Experimental results

As measured, Ga3Hf (D022, I4/mmm, 8 atoms per cell) is found to have a volume of the unit cell of 136 Å³.
As measured, Cu3N (anti-ReO3 type, Pm-3m, 4 atoms per cell, 130 K) is found to have a volume of the unit cell of 55.48 Å³.
BaTiO3 (cubic perovskite, Pm-3m, Z = 1, ceramic, powder XRD Rietveld) was studied experimentally, and its volume of the unit cell equals 64.29 Å³.
NiTe2 (P-3m1, 3 atoms per cell, single crystal, single-crystal X-ray diffraction) was studied experimentally, and its volume of the unit cell equals 67.98 Å³.